Within r²SCAN+U, Ce3CmZr4O14 [R-3m] is found to have a m(Ce) of 0.94 μB and a magnetic moment per Cm site of 6.37 μB. Within r2SCAN meta-GGA, Cr$_{2}$TeSe$_{2}$ [Immm] is found to have a m(Cr) of 3.06 μB, a m(Te) of -0.16 μB and a m(Se) of -0.20 μB. Within r²SCAN+U, CrV(P$_{2}$O$_{7}$)$_{2}$ [P1] is found to have a m(Cr) of 2.41 μB and a m(V) of 0.06 μB. FeNi$_{3}$ [Imm2] was studied in r2SCAN meta-GGA, where its m(Fe) equals 3.02 μB. Experiment gives FeNi3 (Pm-3m) an ordered moment of 2.97 μB (for Fe, neutron diffraction). V2FeRu3 [P4/mmm] was studied in r2SCAN meta-GGA, where its m(V) equals -0.46 μB and its m(Fe) equals 3.37 μB. Within r²SCAN+U+rVV10, KHgMnBr6 [P-31c] is found to have a m(Mn) of 4.23 μB and a m(Br) of -0.06 μB. Within r2SCAN meta-GGA, Ni$_{12}$Pt$_{3}$Al [P4/mmm] is found to have a m(Al) of -0.04 μB. Within r2SCAN meta-GGA, MgPtSbO$_{6}$ [P$\bar{3}$1c] is found to have a m(Pt) of 0.24 μB and a m(O) of 0.11 μB. ScZrFe$_{2}$ [P4/mmm] was studied in r2SCAN meta-GGA, where its m(Sc) equals -0.51 μB, its m(Zr) equals -0.57 μB and its m(Fe) equals 2.44 μB. Within r²SCAN+U, Sr2CoReO6 [P21/c] is found to have a m(Co) of 2.58 μB and a m(Re) of -0.40 μB. Within r²SCAN+rVV10, monoclinic UBr3F [C2/m, No. 12] is found to have a m(U) of 1.57 μB and a m(F) of -0.04 μB. Within r2SCAN meta-GGA, YSc [Pnma] is found to have a m(Y) of 0.31 μB and a m(Sc) of 0.53 μB. Within r2SCAN meta-GGA, Sc$_{3}$CuN [Cmcm] is found to have a m(Cu) of 0.05 μB. Within r²SCAN+rVV10, Cs$_{3}$Bi$_{2}$ [C2/c] is found to have a m(Bi) of 0.15 μB. Y$_{2}$TiGaN [P4/mmm] was studied in r2SCAN meta-GGA, where its m(Y) equals 0.06 μB, its m(Ti) equals 0.82 μB, its m(Ga) equals -0.11 μB and its m(N) equals -0.08 μB. Within r2SCAN meta-GGA, VMn2Pd5 [Pbam] is found to have a m(V) of -2.10 μB and a m(Mn) of 4.07 μB.